Formula	Symmetry	Method	Result	observed
Al$_2$Ti$_9$Zn	P4/mmm	r2SCAN	G 64.7 GPa; elastic modulus (E) 162 GPa; lateral contraction ratio ν 0.25; volumetric mass density 4.63 g cm⁻³; hydrostatic bulk modulus 109 GPa; universal anisotropy factor A$_U$ 0.73	-
α-calcium	-	r2SCAN	G 9.0 GPa; elastic modulus (E) 23.1 GPa; lateral contraction ratio ν 0.28; volumetric mass density 1.54 g cm⁻³; hydrostatic bulk modulus 17.7 GPa; universal anisotropy factor A$_U$ 3.3	shear modulus = 7.38 GPa (348 K), Young's modulus = 20 GPa (fcc), Poisson's ratio = 0.31 (polycrystal, 295 K), density = 1.54 g/cm³ (fcc, 293 K, macroscopic), bulk modulus = 17.4 GPa (isothermal, piston-cylinder compression)
Cs$_2$Cu$_5$LiSe$_6$	P4$_2$/nnm	PBEsol	G 14 GPa; elastic modulus (E) 40 GPa	-
B$_2$Fe$_3$	P4/mbm	r2SCAN	G 159 GPa; elastic modulus (E) 389 GPa	-